Simulation summary

| Crystal | Symmetry | measured | Theory | Remark | Result |
|---|---|---|---|---|---|
| FrPaTe3 | Pm-3m, cubic | - | hybrid DFT (HSE06) | - | theoretical minimum direct band gap 0.91 eV; theoretical band gap in the presence of spin-orbit coupling 0.48 eV; theoretical min. direct gap (incl. SOC) 0.48 eV |
| NaSr5GeSe5 | P2, monoclinic | - | hybrid DFT (HSE06) | - | theoretical minimum direct band gap 0.81 eV; theoretical band gap in the presence of spin-orbit coupling 0.46 eV |
| AgCd2InS4 | Cm | - | hybrid DFT (HSE06) | - | theoretical minimum direct band gap 1.26 eV; theoretical band gap in the presence of spin-orbit coupling 1.25 eV |
| Ra5Bi2O2 | P4/mmm, tetragonal | - | hybrid DFT (HSE06) | - | theoretical minimum direct band gap 0.74 eV |
| Pb3Sb8S15 | C2/c, monoclinic | band gap = 1.63 eV (powder, diffuse reflectance absorption edge) | r²SCAN+rVV10 | - | theoretical minimum direct band gap 1.86 eV; theoretical band gap in the presence of spin-orbit coupling 1.72 eV |
| BaGeSe2 | C2/c, monoclinic | - | hybrid DFT (HSE06) | - | theoretical minimum direct band gap 2.24 eV; theoretical band gap in the presence of spin-orbit coupling 2.16 eV |
| C12H10O16Tb2 | P-1, triclinic | - | r²SCAN+rVV10 | 4f levels left out | theoretical minimum direct band gap 3.70 eV |
| C11H13CuN5O4 | P-1, triclinic | - | hybrid DFT (HSE06) | - | theoretical minimum direct band gap 3.15 eV |
| Cs2RhAgH6 | P-3m1 | - | DFT (r2SCAN) | - | theoretical minimum direct band gap 3.03 eV |
| ordered Na1.5Li0.5Se | P-4m2, tetragonal | - | hybrid DFT (HSE06) | - | theoretical minimum direct band gap 3.21 eV; theoretical band gap in the presence of spin-orbit coupling 3.08 eV; theoretical min. direct gap (incl. SOC) 3.08 eV |
| BaZnOS | Cmcm | - | hybrid DFT (HSE06) | - | theoretical minimum direct band gap 3.74 eV |
| Zn2TeO5 | C2/c | - | hybrid DFT (HSE06) | - | theoretical minimum direct band gap 3.36 eV; calculated density 6.26 g cm⁻³; decomposition energy ΔEd (compound minus competing phases) 22 meV per atom |
| Ni16CoFe6Si7O40 | Imm2, orthorhombic | - | hybrid DFT (HSE06) | - | theoretical minimum direct band gap 2.50 eV |
| NaOs(PO4)2 | C2/m, monoclinic | - | hybrid DFT (HSE06) | - | theoretical minimum direct band gap 2.34 eV |
| AlRe3O12 (aluminium perrhenate) | Ia-3, cubic | - | r²SCANh | - | theoretical minimum direct band gap 5.55 eV; calculated density 4.35 g cm⁻³; decomposition energy ΔEd (compound minus competing phases) 35 meV per atom |
| Ba2CuZnFe2F14 | C2/c, monoclinic | - | r²SCAN+U | - | theoretical minimum direct band gap 1.68 eV |
| Rb9In5As8 | Ccce, orthorhombic | - | hybrid DFT (HSE06) | - | theoretical minimum direct band gap 1.19 eV |
| SeO2 | Cccm | - | hybrid DFT (HSE06) | - | theoretical minimum direct band gap 5.37 eV |
| SrBi2B4O10 | P-1, triclinic | - | hybrid DFT (HSE06) | - | theoretical minimum direct band gap 4.98 eV; theoretical band gap in the presence of spin-orbit coupling 4.35 eV; theoretical min. direct gap (incl. SOC) 4.37 eV |
| LaCdSbO | P4/nmm | - | hybrid DFT (HSE06) | - | theoretical minimum direct band gap 1.45 eV; theoretical band gap in the presence of spin-orbit coupling 1.04 eV; theoretical min. direct gap (incl. SOC) 1.21 eV |
| YCr2S4 | Imma, orthorhombic | - | DFT (r2SCAN) | - | theoretical minimum direct band gap 0.53 eV |
| Ca3P2 (tricalcium diphosphide) | C2/m, monoclinic | - | hybrid DFT (HSE06) | - | theoretical minimum direct band gap 2.56 eV; theoretical band gap in the presence of spin-orbit coupling 2.42 eV |
| Cs2MoBr2F4 | I4/mmm, tetragonal | - | hybrid DFT (HSE06) | - | theoretical minimum direct band gap 2.50 eV |
| Rb5PdAuO2 | P4/mmm, tetragonal | - | hybrid DFT (HSE06) | - | theoretical minimum direct band gap 0.75 eV; theoretical band gap in the presence of spin-orbit coupling 0.56 eV; theoretical min. direct gap (incl. SOC) 0.66 eV |